According to PBEsol, TiMoN (space group I4̄m2) (remark: without LO-TO splitting) has a highest Γ-point phonon frequency of 670 cm⁻¹.

According to r2SCAN+rVV10, tin(II) bromide (SnBr₂) (space group Pnna) has an atomic volume of 33.4 Å³/atom.

According to VASP (PBEsol), GaAs doped to 10^18.33 cm⁻³ with beryllium and grown at 500 °C with the anion chemical potential a fraction 0.8 of the way from the anion-poor to the anion-rich limit (remark: in holes, at the solubility limit) has a common logarithm of the doping limit per cubic centimetre of 20.43.

According to r2SCAN, TiWRuAl (space group F4̄3m) has a softest optical mode frequency at q = 0 (negative if unstable) of 134.0 cm⁻¹.

According to PBEsol+DMFT at 600 K, paramagnetic, Li₂GaCrO₄ (space group P2/c) (double counting: following, kelvin: 600) has a paramagnetic DFT+DMFT gap of 3.1 eV, a largest dynamically screened local magnetic moment along a single axis in the paramagnetic phase (DMFT) of 2.9 Bohr magnetons and a largest instantaneous local magnetic moment along one axis from DMFT of 3.06 Bohr magnetons.

According to r2SCAN, Ca6Y2NiGe (space group Amm2) has a max. atomic moment of 0.06 Bohr magnetons, a spontaneous magnetization of 0.03 T and an abs(P(E_F)) of 12 %.

At the HSE06+D3 level, TlAgS (space group Pnma) shows a computed E_g^dir of 1.43 eV and a density ρ of 8.90 g/cm3.

According to HSE06@PBE, tetragonal calcium carbide has a computed band gap E_g of 2.64 eV.

At the PBEsol level, wurtzite mercury telluride (remark: without LO-TO splitting) shows a highest Γ-point phonon frequency of 136 cm⁻¹. In experiments on HgTe (zinc blende, F-43m), the highest zone-centre phonon is 116 cm⁻¹ (film, 1.5 K, resonant Raman scattering).

According to PET-OMat-S (machine-learned potential), RuNi (space group P3̄m1) has an atomic volume of 12.5 Å³/atom.

According to r2SCAN, K₃Ag₃F₁₃ (space group P1̄) has an atomic volume of 16.4 Å³/atom.

According to r2SCAN, 9R-barium germanate (space group R3̄m) has a high-frequency dielectric constant ε_∞ (r2SCAN) of 3.96.